Simulation summary

With r²SCAN+rVV10, we obtain for TlYS2 in R-3m a calculated smallest direct gap of 2.85 eV and a calculated band gap with SOC of 1.59 eV. Calculations on NaTaVO5 in C2/c with HSE yield a calculated smallest direct gap of 2.42 eV and a calculated band gap with SOC of 2.29 eV. Calculations on Cs2Cu2ThTe4 in C2/m with r²SCAN+rVV10 yield a calculated smallest direct gap of 0.65 eV and a calculated band gap with SOC of 0.58 eV. Calculations on RbBi in P21/c with HSE yield a calculated smallest direct gap of 0.86 eV, a calculated band gap with SOC of 0.57 eV and a calculated spin-orbit-corrected direct band-gap energy of 0.60 eV. When DyVO4 (I41/amd) is measured, the band gap is 3.72 eV (powder, diffuse reflectance). Calculations on zircon DyVO4 with GW (G₀W₀@r²SCAN) (remark: 4f levels left out) yield a calculated smallest direct gap of 5.21 eV, a renormalisation factor Z at the valence-band maximum of 0.75 and a quasi-particle pole strength at the conduction band bottom of 0.76. Calculations on AgGaTeS in I212121 with GW (G₀W₀@r²SCAN) yield a calculated smallest direct gap of 1.76 eV, a renormalisation factor Z at the valence-band maximum of 0.77, a quasi-particle pole strength at the conduction band bottom of 0.79, a calculated band gap with SOC of 1.66 eV and a calculated spin-orbit-corrected direct band-gap energy of 1.66 eV. With HSE, we obtain for Ba(SeH)F in Amm2 a calculated smallest direct gap of 3.78 eV and a calculated band gap with SOC of 3.75 eV. Calculations on RbAmPS4 in P2_1/m with HSE yield a calculated smallest direct gap of 1.44 eV. Calculations on Y2Zr2O2N2I3F in C2/m with HSE yield a calculated smallest direct gap of 2.45 eV and a calculated band gap with SOC of 2.18 eV. Calculations on C16H8Cl2N2O2S2 in P-1 with r²SCAN+rVV10 yield a calculated smallest direct gap of 1.22 eV. Calculations on Rb3LaDy2Te6 in C2/m with HSE (remark: 4f levels left out) yield a calculated smallest direct gap of 2.60 eV. With HSE, we obtain for LiZnPO4·H2O in Pna21 a calculated smallest direct gap of 6.31 eV. Measurements on Ag5SbS4 (Cmc21) find a band gap of 1.62 eV (stephanite, powder, diffuse reflectance spectroscopy). Calculations on Ag5SbS4 in Cmc21 with HSEsol yield a calculated smallest direct gap of 1.49 eV. Calculations on LaCoF5 in C2/c with HSE yield a calculated smallest direct gap of 5.15 eV. With HSE, we obtain for Li2Ni3F8 in C2/m a calculated smallest direct gap of 6.08 eV. Calculations on BiCdO2Br in I4mm with HSE yield a calculated smallest direct gap of 2.91 eV. Calculations on K3Er2BiTe6 in C2/m with HSE (remark: 4f levels left out) yield a calculated smallest direct gap of 2.98 eV. With r²SCAN+rVV10, we obtain for I3Cl in Cmc2_1 a calculated smallest direct gap of 1.27 eV and a calculated band gap with SOC of 1.23 eV. Calculations on MgZnTe2 in R3m with HSE yield a calculated smallest direct gap of 2.34 eV, a calculated band gap with SOC of 2.04 eV and a calculated spin-orbit-corrected direct band-gap energy of 2.04 eV. With r²SCAN+rVV10, we obtain for K3Ho2YSe6 in C2/m (remark: 4f levels left out) a calculated smallest direct gap of 2.77 eV. With HSE, we obtain for Sr4N2AtBr in R-3m a calculated smallest direct gap of 2.76 eV, a calculated band gap with SOC of 1.94 eV and a calculated spin-orbit-corrected direct band-gap energy of 1.94 eV. Calculations on RbCuPu2S4 in Cmcm with HSE yield a calculated smallest direct gap of 1.52 eV. Calculations on Lu2Sn2O7 in Fd-3m with HSE yield a calculated smallest direct gap of 4.42 eV. Calculations on NaCuTe in P4/nmm with r²SCANh yield a calculated smallest direct gap of 1.82 eV, a calculated band gap with SOC of 1.63 eV, a crystallographic density Dx of 5.26 g cm⁻³ and an E_compound − E_competing phases of 13 meV/atom. Calculations on Rb3CdH5 in I4/mcm with HSE yield a calculated smallest direct gap of 4.24 eV and a calculated band gap with SOC of 4.16 eV. Calculations on Pb2(CO3)Cl2 in P4/mbm with r²SCAN yield a calculated smallest direct gap of 3.76 eV and a calculated band gap with SOC of 3.24 eV. With HSE, we obtain for Nd2W2O7(TeO3)2 in P-1 (remark: 4f levels left out) a calculated smallest direct gap of 4.69 eV, a calculated band gap with SOC of 4.51 eV and a calculated spin-orbit-corrected direct band-gap energy of 4.63 eV. With r²SCANh, we obtain for Ra5Nb2O10 in Cmc2_1 a calculated smallest direct gap of 3.84 eV, a calculated band gap with SOC of 3.70 eV, a crystallographic density Dx of 7.95 g cm⁻³ and an E_compound − E_competing phases of 0 meV/atom. Calculations on half-Heusler ZrCoSb in F-43m with HSE yield a calculated smallest direct gap of 2.53 eV. Calculations on Cs6Fe3Br14 in P1 with HSE yield a calculated smallest direct gap of 1.77 eV. Calculations on Rb4CuGe2O7 in P-1 with HSE yield a calculated smallest direct gap of 3.94 eV. Calculations on Mg(HSO4)2·H2O in P2_1/c with HSE yield a calculated smallest direct gap of 8.08 eV and a calculated band gap with SOC of 8.07 eV.